{"compound": "Cu", "space_group": "Fm-3m", "system": "(001) biaxial strain, ε = +1.5%", "method": "RPBE", "computed band gap [eV]": 0.00, "expt.": "unstrained Cu (Fm-3m): band gap = 0 eV (a metal, no gap)"}
{"compound": "rhombohedral perovskite CsGeI3", "method": "an optimally tuned hybrid with spin-orbit coupling", "computed band gap [eV]": 1.27, "expt.": "band gap = 1.63 eV"}
{"compound": "AgHg2SbBr2", "space_group": "I-42d", "method": "r2SCAN meta-GGA", "net spin moment [μ_B/atom]": 0.00}
{"compound": "CsMn4AsS3", "space_group": "Amm2", "method": "r2SCAN meta-GGA", "formation energy [eV per atom]": -1.02}
{"compound": "NaAlS2", "space_group": "C2/c", "method": "r2SCAN+rVV10", "lowest zone-center optical phonon frequency [cm-1]": -27, "maximum zone-center phonon frequency with LO-TO splitting [cm-1]": 532}
{"compound": "galena (PbS)", "space_group": "Fm-3m", "system": "neutral Li interstitial, 32-atom cell", "method": "DFT (PBE)", "computed HOMO-LUMO gap [eV]": 0.000}
{"compound": "VPt6Be", "space_group": "Fm-3m", "method": "r2SCAN meta-GGA", "density ρ [g/cm3]": 17.88, "decomposition energy (negative if stable) [meV per atom]": 86, "atomization energy per atom [eV per atom]": 5.73, "density of states at the Fermi level [per eV per atom]": 0.80}
{"compound": "KInC4", "space_group": "P6/mmm", "method": "r2SCAN+rVV10", "density ρ [g/cm3]": 3.07, "decomposition energy (negative if stable) [meV per atom]": -10, "atomization energy per atom [eV per atom]": 5.84, "density of states at the Fermi level [per eV per atom]": 0.30}
{"compound": "CsCl-type MgPd", "space_group": "Pm-3m", "method": "DFT (PBEsol)", "average volume per atom [Å^3/atom]": 15.5, "expt.": "volume = 15.78 Å³/atom (diffraction)"}
{"compound": "Cu2O, doped with 10^17.1 cm⁻³ Na, grown at 1100 °C with anion share 0.62", "method": "VASP (PBEsol with hybrid band edges)", "acceptor level E_A [eV]": 0.145, "base-10 logarithm of the compensating charge per cubic centimeter": 19.7}
{"compound": "K2CrCl4", "space_group": "P2_1/c", "method": "r2SCAN+U+rVV10", "average volume per atom [Å^3/atom]": 26.9}
{"compound": "CsKMg2F6", "space_group": "P-6m2", "method": "HSE06 hybrid DFT", "computed band gap [eV]": 8.75}
{"compound": "Y(OH)3", "space_group": "P2_1", "method": "r2SCAN+rVV10", "average volume per atom [Å^3/atom]": 8.5, "expt.": "Y(OH)3 (P63/m): volume = 8.59 Å³/atom (diffraction)"}
{"compound": "Rb3Mo2Cl9", "space_group": "R3m", "method": "DFT (PBE)", "formation energy [eV per atom]": -1.45}
{"compound": "zinc-blende HgS", "method": "PET-OMAD-S (machine-learned potential)", "modulus of rigidity (Hill average) [GPa]": 13.82, "Young's modulus E in the Hill approximation [GPa]": 38.43, "elastic stiffness c11 [GPa]": 67.40, "elastic stiffness c12 [GPa]": 53.93, "elastic stiffness c44 [GPa]": 22.27, "VRH Poisson's ratio": 0.390, "expt.": "C11 = 81.3 GPa (β, 300 K), C12 = 62.2 GPa (cubic), C44 = 26.4 GPa (cubic)"}
{"compound": "NiRu", "space_group": "P4/mmm", "method": "PET-OMat-S (machine-learned potential)", "remark": "without LO-TO splitting", "top zone-centre optical mode [cm-1]": 231}
{"compound": "Bi2O3", "space_group": "P-3m1", "method": "HSE06 hybrid DFT", "computed band gap [eV]": 1.97, "expt.": "Bi2O3 (phase not stated): band gap = 2.8 eV (n-type electrode)"}
{"compound": "6H-SiC", "space_group": "P6_3mc", "method": "EDIP (force field)", "average volume per atom [Å^3/atom]": 10.4, "expt.": "volume = 10.36 Å³/atom (6-layer polytype, diffraction)"}
{"compound": "H-phase Ti2CS", "system": "+2% biaxial strain in (0001), no Poisson relaxation", "method": "DFT (PBEsol)", "density of states N(E) averaged over approximately E_F ± 0.2 eV [states/eV per atom]": 0.268, "E(ε) − E(0) [meV per atom]": 13.49, "avg. in-plane stress (+ = tension) [GPa]": 8.461}
{"compound": "MgZnSe2", "space_group": "R-3m", "system": "-3.6% uniaxial strain along [0001], other dimensions held", "method": "HSE06@PBE", "computed band gap [eV]": 1.10}
{"compound": "zinc-blende GaP", "system": "(111) biaxial strain, ε = -1%", "method": "HSE06 hybrid DFT", "computed smallest direct gap [eV]": 2.978, "expt.": "unstrained GaP (zincblende, F-43m): smallest direct gap = 2.78 eV (300 K, at zone centre)"}
{"compound": "Li2BaSrSb2", "space_group": "P6_3/mmc", "method": "r2SCAN+rVV10", "density ρ [g/cm3]": 4.51, "decomposition energy (negative if stable) [meV per atom]": 26, "atomization energy per atom [eV per atom]": 3.29}
{"compound": "TaRuP", "space_group": "F-43m", "method": "HSE06 hybrid DFT", "computed smallest direct gap [eV]": 2.29}
{"compound": "MgZnGe2O6", "space_group": "R3", "method": "HSE06 hybrid DFT", "computed band gap [eV]": 5.08}